First-principles data

When Mn2VTa (space group Pmma) is calculated with r²SCAN, the energy above hull (E_hull) is 84 meV/atom, the cohesive energy is 4.87 eV/atom, the D(EF) is 0.51 per eV per atom, the γ_bare is 4.80 mJ/(mol K²), the crystallographic density Dx is 10.51 g/cm3 and the DFT+SOC formation energy is -0.101 eV/atom.
We ran r²SCAN on PuP2ClO8 (space group C2/m) and found that its energy above hull (E_hull) is 134 meV/atom, its cohesive energy is 5.00 eV/atom, its D(EF) is 0.08 per eV per atom, its γ_bare is 2.3 mJ/(mol K²), its crystallographic density Dx is 3.69 g/cm3 and its DFT+SOC formation energy is -2.177 eV/atom.
We ran r²SCAN on Al6Cu5Rh (space group Cmmm) and found that its energy above hull (E_hull) is 18 meV/atom, its cohesive energy is 4.26 eV/atom, its D(EF) is 0.18 per eV per atom, its γ_bare is 5.0 mJ/(mol K²) and its crystallographic density Dx is 6.23 g/cm3.
We ran r²SCAN on AgScS2 (space group C2/m) and found that its heat capacity at constant volume (50 K) is 28.8 J/(mol K), its heat capacity at constant volume (100 K) is 56.4 J/(mol K), its heat capacity at constant volume (200 K) is 83.2 J/(mol K), its heat capacity at constant volume (298 K) is 91.6 J/(mol K), its heat capacity at constant volume (600 K) is 97.6 J/(mol K) and its heat capacity at constant volume (1000 K) is 98.8 J/(mol K).
When AlMg4Sc3 (space group Immm) is calculated with r²SCAN, the energy above hull (E_hull) is 29 meV/atom, the cohesive energy is 2.95 eV/atom, the D(EF) is 0.68 per eV per atom, the γ_bare is 12.88 mJ/(mol K²) and the crystallographic density Dx is 2.45 g/cm3.
In the lab, unstrained NiSi (Pnma) shows a Sommerfeld coefficient of 1.73 mJ/(mol K²). We ran PBEsol+DMFT on B20 NiSi (ε_[111] = -1.2%, uniaxial) and found that its coefficient of the T-linear term in the electronic heat capacity is 1.374 mJ/(mol K²).
We ran r²SCAN on InRuCoNb (space group F-43m) and found that its energy above hull (E_hull) is 49 meV/atom, its cohesive energy is 5.17 eV/atom, its D(EF) is 0.42 per eV per atom, its γ_bare is 3.96 mJ/(mol K²) and its crystallographic density Dx is 9.90 g/cm3.
When IrCoGe2 (space group Pmc2_1) is calculated with PBEsol+DMFT, the coefficient of the T-linear term in the electronic heat capacity is 4.156 mJ/(mol K²).